1. Sn3Si2Ge (space group Imm2), biaxially strained by -1% in the (001) plane: PBE0-1/3 frequency of the lowest Γ-point optical mode (negative values denote imaginary frequencies) 68.92 cm-1
2. Pd3Au2In2 (space group C2/m): PBEsol+DMFT highest long-lived on-site d-electron moment in the paramagnetic (PM) phase 0.000 μ_B, maximum instantaneous local moment of a d shell 0.643 μ_B, QP mass enhancement 1.008
3. RbH3P2O6 (space group P-1): r2SCAN meta-GGA (remark: without LO-TO splitting) highest optical phonon frequency at Γ 2891 cm-1
4. Zr6CO (space group R32): r2SCAN meta-GGA CIELAB lightness L* 77, colour parameter a* 0.00, CIE b* 3, metric chroma C*_ab 3
5. ordered Ba0.5Ca0.5Ni2Si (space group P-6m2): r2SCAN meta-GGA reflectance (λ = 450 nm) 48 %, reflectance (λ = 550 nm) 43 %, reflectance (λ = 633 nm) 51 %, reflectance (λ = 650 nm) 53 %
6. cubic Cu3TaTe4(110) on a hexagonal SrP(10-10) substrate: r2SCAN+rVV10 shortest interfacial contact distance 2.20 Å
7. ordered Ge0.5Si0.5 (space group P-6m2), temperature: 300 K: r2SCAN meta-GGA wavenumber below which vibrational modes carry 50% of the heat current 63 cm-1, wavenumber below which vibrational modes carry 90% of the heat current 131 cm-1
8. La3PTe2 (space group Immm): r2SCAN+rVV10 atomic volume 32 Å³/atom
9. RbCu4F8 (space group C2/m): r2SCAN meta-GGA ΔH_f -1.9 eV atom⁻¹
10. Ta2PdS6 (space group C2/m), Ir dopant on a Ta site, 1/6 substitution: r2SCAN+D3(BJ) energy of substitution 3.9 eV
11. NaGd2F7 (space group R-3m): r2SCAN shifted to the HSE06 gap ordinary refractive index at 589 nm 1.46, n (E ∥ c, λ = 589 nm) 1.49
12. ordered W0.5Mo0.5Al5 (space group P312): PET-OMat-S (machine-learned potential) frequency of the lowest Γ-point optical mode (negative values denote imaginary frequencies) 132.7 cm-1
13. KGdPo2 (space group R-3m): r2SCAN+rVV10 magnetic moment per atom 0.0 μ_B/atom
14. PbSn4Te5 (space group C2/m): GAM (remark: doubtful: it includes the strain energy of another functional's geometry) ΔH_f -0.2 eV atom⁻¹
15. amorphous (HfO2)0.841(MgO)0.133(La2O3)0.026: r2SCAN meta-GGA (remark: a learned potential made the glass) static relative permittivity ε_r 18.899
16. InGe2Sb (space group I-42d): r2SCAN+rVV10 hardening of the highest Raman-active phonon for 1% linear compression 8.06 cm-1
17. LaRhTeO6 (space group P-31c), temperature: 300 K: r2SCAN meta-GGA κ_lat (a axis) 8.9 W m-1 K-1, b-axis lattice thermal conductivity 8.9 W m-1 K-1, c-axis lattice thermal conductivity 6.1 W m-1 K-1
18. Sn2OF2 (space group P4_2/nmc): r2SCAN with spin–orbit coupling valence-band spin splitting Δ_v 0.00 meV, k-linear spin-splitting coefficient of the valence band 0.00 eV Å, SOC-induced conduction-band spin splitting 0.00 meV, linear spin-splitting coefficient of the conduction band 0.00 eV Å
19. Y2Se3 (space group R-3c): MACE-MPA-0+D3(BJ) (machine-learned potential) (remark: without LO-TO splitting) highest optical phonon frequency at Γ 191 cm-1
20. Rb3Se2S (space group P-62m): r2SCAN+rVV10 mean phonon frequency ⟨ω⟩ for Rb atoms 76 cm-1, mean phonon frequency ⟨ω⟩ for Se atoms 107 cm-1, mean phonon frequency ⟨ω⟩ for S atoms 182 cm-1
21. Fe6CoSi (space group P4/mmm): r2SCAN meta-GGA cobalt site moment 2.02 μ_B, silicon site moment -0.11 μ_B
22. Al4P3N (space group P-43m): PET-MAD-S 1.6 (machine-learned potential) bulk modulus 104 GPa
23. HoPO4 (space group I4_1/amd): RPBE bulk modulus 121 GPa [experiment: bulk modulus = 152 GPa (zircon, single crystal, 300 K, high-pressure single-crystal XRD)]
24. BaSrTiSe4 (space group P2_1/m): r2SCAN+rVV10 effective electron mass in the b direction 0.95 mₑ, effective mass of electrons at an angle of 2° to the crystallographic c axis 1.3 mₑ, electron effective mass at 2° from the normal to the bc plane 11 mₑ
25. MoVSe4 (space group Pmma), neutral missing Mo atom, 24-atom simulation cell: rVV10 average nearest-neighbor outward relaxation at the defect site 0.051 Å, maximum atomic displacement in the host lattice 0.509 Å
26. LiNi(SO4)F (space group P-1): r2SCAN+U atomic volume 11 Å³/atom
27. Fr2Rb2CuO2 (space group C2/m): r2SCAN+rVV10 ΔH_f -1.0 eV atom⁻¹
28. KAcO2 (space group R-3m): r2SCAN meta-GGA Ac–O nearest-neighbor distance 2.55 Å, K–O nearest-neighbor distance 2.92 Å
29. BaZr0.75Bi0.25O3 (space group Pm-3m), random alloy: r2SCAN meta-GGA alloy mixing energy E_mix 14.9 meV atom⁻¹, interaction parameter of mixing Ω_mix 0.398 eV per shared site, theoretical density 6.66 g/cm^3, excess volume over the linear Vegard interpolation between end members -0.3 %
30. spinel CuRh2S4 (space group Fd-3m): optB86b-vdW ΔH_f -0.5 eV atom⁻¹
31. Y2ScIn (space group P4/mmm): r2SCAN meta-GGA interband ε_2 at 0.5 eV 49, interband ε_2 at 0.75 eV 37, interband ε_2 at 1 eV 31, interband ε_2 at 1.25 eV 35, interband ε_2 at 1.5 eV 28, interband ε_2 at 2 eV 15
32. La2AgCuO2Te2 (space group P-4m2): r2SCAN shifted to the HSE06 gap calculated absorption onset relative to the band gap 0.26 eV, E_onset (direct absorption, α = 10/μm) 3.15 eV, direct-transition absorption coefficient α(589 nm) 0.00 per μm, ideal solar cell efficiency η (thickness L = 0.5 μm, direct absorption) 8.1 %